ScPa$_2$B$_6$C$_3$ (space group P6/mmm) by r2SCAN → volume-normalized absorption cross section of a small nanosphere in water (400–700 nm) 16 μm²/μm³, volume-normalized absorption cross section of a small nanosphere in water (700–1350 nm) 7.7 μm²/μm³
C$_9$H$_7$BrO$_2$ (space group P1) by r2SCAN+rVV10 shifted to the HSE06 gap → photon energy hν at the 1 per micron onset of direct absorption 3.75 eV, calculated absorption onset energy minus bandgap 0.13 eV, photon energy hν at the 10 per micron onset of direct absorption 3.89 eV, direct optical absorption coefficient α at λ = 589 nm 0.00 per μm, ideal solar cell efficiency η (thickness L = 0.5 μm, direct absorption) 0.4 %
Sc$_4$BBr$_5$ (space group C2/m) by r2SCAN → unscreened plasma frequency 1.95 eV, rms electron group velocity at E$_F$ 2.76 ×10⁵ m/s, figure of merit ρ$_{0λ}$ 39.1 ×10⁻¹⁶ Ω m², minimum plasma frequency 0.49 eV, largest principal plasma frequency 3.20 eV, electrical resistivity times electron mean free path (ρ·λ) for transport along the best axis 14.9 ×10⁻¹⁶ Ω m²
Ga$_8$Co$_4$La (space group I4/mmm) by r2SCAN → Curie–Weiss θ 602 K
InAsSb (Sb fraction 0.0625)/GaSb heterojunction, pseudomorphic on GaSb(001) by HSE06 with spin–orbit coupling → conduction band offset (second layer relative to the first layer) 0.876 eV, valence band offset (first layer relative to the second layer) -0.495 eV, calculated energy gap of the first layer 0.208 eV, calculated energy gap of the second layer 0.589 eV
AgKCsSb (space group P2$_1$/m), under biaxial strain of -1.2% in the (001) plane by PBEsol → minimum optical phonon frequency ω$_{min}$ at the Γ point (imaginary modes negative) 44.00 1/cm
TiP4O12 (space group C2/c) by r2SCAN shifted to the HSE06 gap → refractive index n (λ → ∞) 1.72, ion-clamped dielectric constant 2.95, real refractive index (589 nm) 1.75, long-wavelength Δn 0.108, birefringence Δn at 589 nm 0.128, constringence 27
Ga$_2$Au$_3$Ag$_2$ (space group C2/m) by r2SCAN → N(E$_F$) 0.26 per eV per atom
Al$_2$BiS$_4$ (space group P4/nnc), oxygen-for-sulfur substitution (O$_\text{S}$), at the allowed chemical potentials that minimize its formation energy by r2SCAN with HSE06 band edges (remark: further charges may be stable) → formation energy in the 0 charge state with the Fermi level at the valence band maximum 1.12 eV
C15 LaRh2 (space group Fd-3m) by r2SCAN+rVV10 → volume per atom 18 Å³/atom; vs experiment: volume 18.49 Å³/atom (diffraction)
SnPb$_2$SiAs$_4$ (space group I-4) by GLLB-SC → calculated band gap 0.5 eV
AuCu$_3$Y$_2$Ge$_4$ (space group P-4m2) by r2SCAN → L* 78, CIELAB red-green coordinate a* 2, CIELAB b* -1, CIELAB chroma 2
SnI$_2$O$_6$F$_2$ (space group P2$_1$), two-dimensional crystal, layer count 1 by rVV10 → cleavage energy E$_{cl}$ 0.5 J m⁻²
MnCrFe$_2$ (space group Fm-3m) by PBEsol → formation energy per atom 0.1 eV/atom
ZrHf$_2$S$_4$Se$_2$ (space group P3m1) by LDA → formation energy per atom -1.6 eV/atom
Sn(100) bonded to NiSi(210) by r2SCAN+rVV10 → W$_{sep}$ 1.73 J m⁻², work of adhesion (capped at twice the metal surface energy) 1.19 J m⁻², wetting angle θ 0 °, interface spacing 1.63 Å
SiGe (Ge fraction 0.5)/SiGe (Ge fraction 0.625) heterojunction, pseudomorphic on Si$_{0.75}$Ge$_{0.25}$(001) by HSE06 with spin–orbit coupling → conduction band offset (second layer relative to the first layer) 0.047 eV, valence band offset (first layer relative to the second layer) -0.135 eV, calculated energy gap of the first layer 0.902 eV, calculated energy gap of the second layer 0.814 eV
CaCuF6 (space group C2/m) by r2SCAN → Cu–F nearest-neighbor distance 1.74 Å, Ca–F nearest-neighbor distance 2.38 Å
BaMn2Si2O7 (space group C2/c), (110) surface, ending in O over O and O by r2SCAN+U → surface energy per unit area 0.8 J m⁻²
Hg3Zn2Te5 (space group I-4m2) by PBEsol (remark: without LO-TO splitting) → maximum zone-center phonon frequency (no LO-TO splitting) 179 1/cm
Rh$_2$YSi$_2$ (space group I4/mmm) by r2SCAN → volume per atom 16 Å³/atom
MgF$_2$(100) grown on KAs(001) by r2SCAN+rVV10 → W$_{sep}$ 0.308 J m⁻², shortest interatomic distance across the interface 2.51 Å, interface dipole potential 1.26 eV
ScYLa$_2$O$_6$ (space group P-6m2), -3% strain along [0001], no Poisson relaxation by rSCAN → calculated direct band gap 2.101 eV
ScNiBC (space group P4/nmm) by r2SCAN → ε$_1$ at 633 nm 4.3, Im(ε) at 633 nm 19